First-principles data

HgTe (space group F-43m) | HSE06 | cell volume per atom 35 Å^3/atom [measured: volume 33.85 Å³/atom (diffraction)]
orthorhombic Ba2GeN (space group Pnma) | r2SCAN | cell volume per atom 28 Å^3/atom
monoclinic Li2Ag4Te3 (space group P2/c) | r²SCAN+D4 | cell volume per atom 24 Å^3/atom
tetragonal Sr2Ca2SbBiO (space group I4mm) | r²SCAN+D4+SOC | cell volume per atom 28 Å^3/atom
tetragonal Ag5Cu4 (space group I4/mmm) | EAM (force field) | cell volume per atom 15 Å^3/atom
rhombohedral CaHfN2 (space group R-3m) | r²SCAN+rVV10 | cell volume per atom 13 Å^3/atom
triclinic SeI2Cl (space group P1) | r²SCAN+rVV10 | cell volume per atom 39 Å^3/atom
orthorhombic Pd5CuZn6 (space group Cmmm) | r2SCAN | cell volume per atom 14 Å^3/atom
monoclinic Rh2I5Br (space group Cm) | optPBE-vdW | cell volume per atom 33 Å^3/atom
tetragonal Sc4Rh3Cu (space group P4/mmm) | r2SCAN | cell volume per atom 17 Å^3/atom
tetragonal MnPd15Sn4 (space group P4/mmm) | r2SCAN | cell volume per atom 16 Å^3/atom
cubic antiperovskite Ca3GeO | r2SCAN | cell volume per atom 21 Å^3/atom [measured: volume 21.14 Å³/atom (diffraction)]